First-principles data

Y6In3PN2 in C2/m
functional: r2SCAN+SOC
DOS within ~0.4 eV of E_F: 0.421 states/eV per atom

SnGeSe2 in Pmc21
functional: r2SCAN and r2SCAN+rVV10
high-frequency relative permittivity: 14.2
ionic part of the relative permittivity: 13.1
RI: 3.77
double refraction: 0.206
normal-incidence reflectivity from ε_∞: 0.337
electronic polarisability: 19.7 Å³ per formula unit

Tl3TaS4 in I-43m, lead incorporated on the thallium sublattice (Pb_Tl), 1 in 12
functional: rev-vdW-DF2
remark: doubtful: it includes the strain energy of another functional's geometry
substitutional energy: 1.18 eV

junction between β-Ga1.5Al0.5O3 and β-AlGa0.5In0.5O3, (010) orientation, at the in-plane lattice constant of β-Ga2O3
functional: a dielectric-dependent hybrid with spin–orbit coupling
remark: this method failed a lab check: barrier for holes
valence band offset of the first layer with respect to the second layer: 0.135 eV

AgZn2AlS4 in I-42m
functional: r²SCAN
largest longitudinal piezoelectric stress constant: 0.20 C/m²
piezoelectric coefficient d_33 maximized over crystal orientation: 2.5 pC/N
max. shear d coefficient: 5.2 pC/N
hydrostatic d coefficient magnitude: 0.0 pC/N
maximum longitudinal piezoelectric voltage coefficient: 34.0 mV m/N
maximum thickness-mode electromechanical coupling coefficient k_t²: 0.4 %

Ag2GaBS4 in I-4, S on Ga's site
functional: r2SCAN with HSE06 band edges
charge-state transition level (+/0) referenced to the VBM: 0.19 eV
charge-state transition level (+/0) under the CBM: 2.62 eV
charge-state transition level (0/-) referenced to the VBM: 1.02 eV
charge-state transition level (0/-) under the CBM: 1.80 eV
charge-state transition level (-/2-) referenced to the VBM: 1.86 eV
charge-state transition level (-/2-) under the CBM: 0.96 eV

cubic CdF2(110)/cubic AlP(110) heterostructure
functional: r2SCAN+rVV10 with HSE06 band edges
valence band offset of the film with respect to the substrate: -3.61 eV
conduction band offset of the film with respect to the substrate: -0.647 eV

LaAgCuAl3 in P-6m2
functional: PET-MAD-S 1.6 (machine-learned potential)
lowest zone-center optical phonon frequency (negative if imaginary): 101.8 cm^-1

Rb2NaAlSb2 in Ibam
functional: r2SCAN+rVV10
electron effective mass along c: 0.42 m_0
electron m* (∥ b): 0.79 m_0
electron effective mass along [100]: 0.83 m_0

M-LiTa3O8, electrons as charge carriers
functional: HSE06 with spin–orbit coupling
maximum power factor divided by relaxation time at 300 K: 10 ×10¹⁰ W/(m K² s)
maximum power factor divided by relaxation time at 600 K: 21 ×10¹⁰ W/(m K² s)
maximum power factor divided by relaxation time at 900 K: 27 ×10¹⁰ W/(m K² s)

HfNb2Ga in Cmcm
functional: r²SCAN
shear modulus G: 58.7 GPa
modulus of elasticity in tension: 156 GPa
Poisson's ratio: 0.33
crystal density: 9.82 g/cm3
bulk modulus (K): 150 GPa
A_U: 0.82

interface between Zr(0001) and ScN(001)
functional: r2SCAN+rVV10 with HSE06 band edges
n-type barrier height: -0.42 eV

CaMgAu in I4/mmm
functional: r²SCAN
intensity reflection coefficient at 450 nm: 71 %
intensity reflection coefficient at 550 nm: 78 %
intensity reflection coefficient at 633 nm: 77 %
intensity reflection coefficient at 650 nm: 76 %

Tl3Ga9O2S13 in P-6
functional: r²SCAN
frequency of the most intense IR-active phonon: 611 cm^-1
maximum IR mode intensity: 2625 km/mol
total infrared intensity: 10150 km/mol
max. polar LO freq.: 630 cm^-1

Ag2InGaSeTe3 in Cm, Cm order with 67% unlike pairs
functional: r²SCAN
energy difference ΔE with respect to the P1 arrangement having 67% dissimilar-atom pairs: 18.03 meV/atom

Sr3ZnAl3Si2 in P-62m
functional: GGA-PBEsol
cell volume per atom: 22.4 Å^3/atom

MgZnInBr5 in C2/c
functional: r2SCAN+rVV10
mean Mg Bader volume: 6.0 Å³
mean Zn Bader volume: 13.7 Å³
mean In Bader volume: 30.9 Å³
mean Br Bader volume: 37.2 Å³

C6H4B2Cl6N2Se in C2/c
functional: r2SCAN+rVV10
electric field gradient V_zz at B: 0.26 ×10²¹ V/m²
asymmetry parameter η of the B EFG tensor: 0.45
magnitude of the B quadrupole coupling constant: 0.253 MHz
max. NQR freq. (B): 0.131 MHz
electric field gradient V_zz at N: 3.21 ×10²¹ V/m²
asymmetry parameter η of the N EFG tensor: 0.02

Rb3KNa2Bi2 in P3m1
functional: r2SCAN+rVV10
rubidium phonon band centre: 64 cm^-1
potassium phonon band centre: 89 cm^-1
sodium phonon band centre: 125 cm^-1
bismuth phonon band centre: 53 cm^-1

RbKAgAs in P21/m
functional: r2SCAN+rVV10
electric field gradient V_zz at Rb: -3.26 ×10²¹ V/m²
asymmetry parameter η of the Rb EFG tensor: 0.28
magnitude of the Rb quadrupole coupling constant: 10.5 MHz
max. NQR freq. (Rb): 5.33 MHz
electric field gradient V_zz at K: -0.97 ×10²¹ V/m²
asymmetry parameter η of the K EFG tensor: 0.61

CeSmO2Cl2 in P4mm
functional: HSE
remark: 4f moments left out
largest unsigned sphere-projected magnetic moment among cerium sites: 0.93 Bohr magnetons

bismuth thiophosphate (BiPS4) in Ibca
functional: AM05
cell volume per atom: 24.1 Å^3/atom
measured: volume 24.13 Å³/atom (diffraction)

Ag2HgGeTe2S2 in C2
functional: HSE06 with spin–orbit coupling
intrinsic S at 600 K: -423 μV/K
intrinsic S at 900 K: -300 μV/K

La3ZnAlS7 in P63, at 600 K
functional: r²SCAN
phonon thermal conductivity: 1.0 W/mK
lattice contribution to thermal conductivity in the isotopically pure limit: 1.0 W/mK
lattice thermal conductivity κ_L for 100 nm grains: 0.84 W/mK
phononic thermal diffusivity: 0.58 mm²/s
C_V/V: 1.73 MJ/(m³ K)
heat-capacity-weighted relative anharmonic linewidth (% of phonon frequency): 4.0

Pt2B in Pnnm
functional: optB88-vdW
remark: doubtful: it includes the strain energy of another functional's geometry
E_f: -0.22 eV per atom

TcP3(011) surface in Pnma, outermost layer P, subsurface TcP2
functional: r²SCAN
outward displacement of the outermost P atoms relative to the slab centre: -0.23 angstrom

Sr4As3 in Pbam
functional: r2SCAN+rVV10
distance to the convex hull: 0.0 meV/atom
cohesive energy: 3.79 eV per atom
crystal density: 4.50 g/cm3

La2YZn2Ga2 in R-3m
functional: r²SCAN
crystal density: 6.69 g/cm3

Ba2PdAl2 in R-3m
functional: r²SCAN
d(log moment)/d(log volume): -0.79
bulk modulus (K): 19.2 GPa

PtRhTe3 in P63mc
functional: r2SCAN+D3
E_f: -0.36 eV per atom

W3RuN4 in P-3m1
functional: r²SCAN
cell volume per atom: 10.1 Å^3/atom

Nd4Ga2O9 in P21/c
functional: r²SCAN
second-order elastic constant C46: 3.0 GPa